Experimentally, La2Ti2O7 (P21) has a volume of 12.65 Å³/atom (diffraction). La2Ti2O7 [C2/m] was studied in PBEsol, where its volume equals 16.2 Å³/atom. Within PBEsol, orthorhombic Ti3Sn ((001)-plane biaxial strain: -1.5%) is found to have a volume of 17.0 Å³/atom. Within SevenNet-l3i5 (machine-learned potential), Mg4Sn3Se5Te2 [R3m] is found to have a volume of 25.4 Å³/atom. Within r²SCAN+rVV10, BaSrPb2Sn2 [P2/m] is found to have a volume of 34.8 Å³/atom. YSc2Ge [P21/m] was studied in r²SCAN, where its volume equals 24.4 Å³/atom. Ba2InTaO6 [Fm-3m] was studied in r²SCAN, where its volume equals 14.3 Å³/atom. Within PBEsol, PtZn8 [I4/mmm] is found to have a volume of 13.8 Å³/atom. Within r²SCAN, Cs2CeCd3F12 [R-3m] is found to have a volume of 21.3 Å³/atom. Within r²SCAN, La3Pd6Cu2 [Im-3m] is found to have a volume of 20.0 Å³/atom. Ga2Al2AsSb3 [C2] was studied in r²SCAN, where its volume equals 27.5 Å³/atom. In the lab, unstrained Sr2RuH6 (Fm-3m) shows a volume of 12.19 Å³/atom (diffraction). Sr2RuH6 [Fm-3m] ((001)-plane biaxial strain: +3%) was studied in mBEEF, where its volume equals 13.1 Å³/atom. GaBN2 [P3m1] was studied in r²SCAN+rVV10, where its volume equals 12.1 Å³/atom. Within r²SCAN, Cu2ZrTeSeS [C2/m] is found to have a volume of 23.2 Å³/atom. When LiAuS (Fddd) is measured, the volume is 18.69 Å³/atom (153 K, diffraction). Within rev-vdW-DF2, LiAuS [Fddd] is found to have a volume of 18.9 Å³/atom. When C8H7N3O3S (P-1) is measured, the volume is 10.71 Å³/atom (295 K, diffraction). C8H7N3O3S [P-1] was studied in r²SCAN+rVV10, where its volume equals 10.2 Å³/atom. Within r²SCAN, Na2AuGaF6 [C2/m] is found to have a volume of 14.0 Å³/atom. Within r²SCAN+U, Na6MnF12 [P-1] is found to have a volume of 13.1 Å³/atom. BiSb [R3m] was studied in PBEsol, where its volume equals 32.4 Å³/atom. Within PBEsol, LiMg2Hf2TaN6 [Fddd] is found to have a volume of 10.7 Å³/atom. Within r²SCAN, Zr6Al2GaC3 [C2/m] ((001)-plane biaxial strain: -1%) is found to have a volume of 16.9 Å³/atom. In experiments on unstrained KLiCrO4 (Pna21), the volume is 15.01 Å³/atom (diffraction). Within PET-MAD-S 1.6 (machine-learned potential), KLiCrO4 [I-4] ((001)-plane biaxial strain: +1%) is found to have a volume of 17.3 Å³/atom. Cu2Al2Se3S [C2] was studied in r²SCAN, where its volume equals 20.7 Å³/atom. In the lab, C7H9NO2S (P1) shows a volume of 10.14 Å³/atom (295 K, diffraction). C7H9NO2S [P1] was studied in HSE06+D3, where its volume equals 9.6 Å³/atom. Within r²SCAN, CoFe2Se4 [Cm] is found to have a volume of 17.9 Å³/atom.